Calculated properties

In experiments on CaSiO3 (P-1), the volume is 13.23 Å³/atom (diffraction). wollastonite (CaSiO₃) (P1̄) was studied in DFT (r2SCAN), where its mean atomic volume equals 13 Å³ per atom. rhombohedral ordered Ta₀.₂Nb₀.₈N (R3̄m) (at 6 GPa) was studied in DFT (r2SCAN), where its mean atomic volume equals 11 Å³ per atom. Within DFT (r2SCAN), monoclinic Ni₃₂B₂₄N (C2) (non-spin-polarized) is found to have a mean atomic volume of 8 Å³ per atom. orthorhombic CuInZrTe₃ (Pnma) was studied in r2SCAN+rVV10, where its mean atomic volume equals 28 Å³ per atom. Measurements on unstrained BaCO3 (Pnma) find a volume of 15.22 Å³/atom (diffraction). Within MACE-MPA-0+D3(BJ) (machine-learned potential), rhombohedral BaCO₃ (R3m) (ε_biax = -0.5% in the (0001) plane) is found to have a mean atomic volume of 16 Å³ per atom. beta-CaCu was studied in DFT (r2SCAN), where its mean atomic volume equals 24 Å³ per atom. Within DFT (r2SCAN), monoclinic AgHg₃F₇ (C2/m) is found to have a mean atomic volume of 16 Å³ per atom. Within DFT (r2SCAN), tetragonal Sr₂Rh₄Sb₃As (P4̄m2) is found to have a mean atomic volume of 21 Å³ per atom. Within mBEEF, cubic La₃Al (Pm3̄m) is found to have a mean atomic volume of 30 Å³ per atom. Measurements on Cs4Ge(P2Se6)2 (Pca21) find a volume of 32.01 Å³/atom (293 K, diffraction). orthorhombic Cs₄Ge(P₂Se₆)₂ (Pca2₁) was studied in r2SCAN+D4, where its mean atomic volume equals 33 Å³ per atom. Experiment gives ZrFe2 (Fd-3m) a volume of 14.83 Å³/atom (diffraction). Within DFT (r2SCAN), C36 ZrFe2 (P63/mmc) is found to have a mean atomic volume of 15 Å³ per atom. GaZr2MoN5 (P3) was studied in DFT (r2SCAN), where its mean atomic volume equals 12 Å³ per atom. hexagonal La₃AuGeSe₇ (P6₃) was studied in r2SCAN+rVV10, where its mean atomic volume equals 26 Å³ per atom. rhombohedral MgAg₅ (R32) was studied in DFT (r2SCAN), where its mean atomic volume equals 17 Å³ per atom. Within DFT (LDA), tetragonal MoPd₄ (I4/m) (ε_biax = +2% in the (001) plane) is found to have a mean atomic volume of 14 Å³ per atom. Within DFT (r2SCAN), orthorhombic La₃YAg₂ (Pmc2₁) is found to have a mean atomic volume of 30 Å³ per atom.